DFT results

## CrYTeO6 (P-31c)
GW (G₀W₀@r2SCAN) results
calculated Eg: 4.20 eV

## AuPd2Sc3Mg3 (P-62m), (10-10) facet, 12.4 Å film
DFT-HSE06 results
calculated Eg: 0.00 eV

## CdSnPbSe3 (I4mm), on the lattice of PbSnZnSe3
r2SCAN+SOC results
calculated Eg: 0.00 eV

## C3H3AgN2O3S (P2_1/c)
DFT-HSE06 results
calculated Eg: 4.94 eV

## WNb (P4/nmm), (001) facet, 12.9 Å film
DFT-PBEsol results
calculated Eg: 0.00 eV

## Bi2PbFr2 (C2/m)
r2SCAN+rVV10 results
calculated Eg: 0.00 eV

## SrTe2F11 (Ibam)
DFT-HSE06 results
calculated Eg: 1.36 eV

## enargite-type copper selenophosphate
DFT-HSE06 results
calculated Eg: 1.09 eV
experimental value: optical gap 1.4 eV (at room temperature, by diffuse reflectance, on a powder)

## PuAsN (Cmcm)
DFT-HSE06 results
calculated Eg: 0.00 eV

## Pd2BaS4 (P2_1/m)
DFT-HSE06 results
calculated Eg: 1.76 eV

## Cr2AuTe4 (Fd-3m)
DFT-HSE06 results
calculated Eg: 0.00 eV

## Pt2NiY2 (Immm)
DFT-r2SCAN results
calculated Eg: 0.00 eV